DFT results

With r2SCAN+U, we obtain for Mg3Fe2O5 (P-1, triclinic) an electron density-of-states effective mass of 0.39 mₑ, a N_c at 300 K of 6e+18 cm^-3, an E(next same-spin CB) − E(lowest CB) of 0.26 eV, a hole effective mass m_h* of 13 mₑ, a DOS effective mass m*_DOS (holes) of 16 mₑ and a N_v at 300 K of 1.6e+21 cm^-3. Calculations on n-type conduction in Cu2In2SeS3 (C2, monoclinic) with HSE06 + spin-orbit coupling yield a maximum power factor divided by relaxation time at 300 K of 1.4 ×10¹⁰ W/(m K² s), a maximum power factor divided by relaxation time at 600 K of 3.9 ×10¹⁰ W/(m K² s) and a maximum power factor divided by relaxation time at 900 K of 6.9 ×10¹⁰ W/(m K² s). With r2SCAN+rVV10 with HSE06 band edges, we obtain for Fd-3m La2Hf2O7(110) on Fm-3m Li2Te(110) a valence-band offset (La2Hf2O7 minus Li2Te) of -2.11 eV and a conduction-band offset (La2Hf2O7 minus Li2Te) of 0.88 eV. Calculations on Ta2Se8ICl (P1, triclinic) with HSE06+D3(BJ) (remark: doubtful: the cells may differ in a second way, such as a distortion that only some of them made, so their differences needn't come from the stated change) yield a calculated minimum vertical band gap of 0.491 eV. With DFT-r2SCAN, we obtain for Fe2Ni3Rh3 (Pmmm, orthorhombic) a V_zz at the Fe nucleus of 1.70 ×10²¹ V/m² and a (V_xx − V_yy)/V_zz at the Fe site of 0.78. With DFT-r2SCAN, we obtain for Mg3Ir2PdIn3 (P-62m, hexagonal) (remark: metallic, and in good metals electrons carry most of the heat) a Pugh's ductility index (B/G) of 2.55, a longitudinal speed of sound of 4.23 km/s, a transverse speed of sound of 2.15 km/s, a v_m of 2.41 km/s, a θ_Debye of 273 K and a minimum lattice contribution to the thermal conductivity of 0.69 W/m-K. Calculations on Cd2PdPtH8 (C2/m, monoclinic) with DFT-PBEsol (remark: without LO-TO splitting) yield a highest optical phonon frequency at Γ of 2018 cm-1. Calculations on MgZn3S4 (I-42m) with DFT-r2SCAN yield a temperature coefficient of the conduction band edge at 300 K (fixed lattice) of -0.29 meV/K, a fixed-lattice zero-point renormalisation of the conduction band edge of -58 meV and a conduction band edge shift at 300 K (fixed lattice) of -115 meV. With r2SCAN+U, we obtain for CaMnSiO4(OH) (P2_12_12_1, orthorhombic) a magnetic ordering (Curie) temperature of 48 K, a MFA critical temperature T_c of 133 K, a θ_CW of 133 K, a total magnon bandwidth W_mag of 35 meV, a magnon stiffness of 20 meV Å² and an exchange stiffness coefficient of 0.35 pJ/m. Calculations on BaNiPdGa (R3m) with DFT-r2SCAN yield an ε″ (interband, 0.5 eV) of 74, an ε″ (interband, 0.75 eV) of 29, an ε″ (interband, 1 eV) of 14, an ε″ (interband, 1.25 eV) of 13, an ε″ (interband, 1.5 eV) of 14 and an ε″ (interband, 2 eV) of 11. With r2SCAN+rVV10 with HSE06 band edges, we obtain for interstitial Li in α-V2O5 (Pmmn) (remark: further charges may be stable) a (0/+1) defect level above the top of the valence band of 2.83 eV and a donor ionization energy (0/+1) of 0.43 eV. Calculations on VPt (P4/mmm, tetragonal) with DFT-r2SCAN yield a formation energy per atom of -0.6 eV per atom. Calculations on SrCu2Zn3 (Cmcm, orthorhombic) with DFT-r2SCAN yield a mean Sr Bader volume of 19.9 Å3, a mean Cu Bader volume of 16.1 Å3 and a mean Zn Bader volume of 17.9 Å3. With DFT-HSE06, we obtain for TiCo (Pnma) (remark: doubtful: it includes the strain energy of another functional's geometry) a formation energy per atom of -0.1 eV per atom. Measurements on TiCo (Pm-3m) find a formation enthalpy of -82.6 kJ/mol (298 K, direct synthesis calorimetry). Calculations on Zn2GeSe4 (I-4, tetragonal) with DFT-r2SCAN (remark: signs depend on the cell's orientation) yield an ionic contribution to the clamped EO tensor element r63 of -0.11 pm/V, an ionic contribution to the clamped EO tensor element r41 of 0.13 pm/V, an ionic contribution to the clamped EO tensor element r51 of 0.43 pm/V and an ionic contribution to the clamped EO tensor element r13 of -0.03 pm/V. Calculations on CaIn2S4 (Cccm, orthorhombic) with DFT-r2SCAN yield an rms displacement of Ca along the a axis at 298 K of 0.145 angstrom, an rms displacement of Ca along the b axis at 298 K of 0.139 angstrom, an rms vibrational amplitude of calcium in the c direction at 298 K of 0.117 angstrom, an rms displacement of In along the a axis at 298 K of 0.088 angstrom, an rms displacement of In along the b axis at 298 K of 0.130 angstrom and an rms vibrational amplitude of indium in the c direction at 298 K of 0.126 angstrom.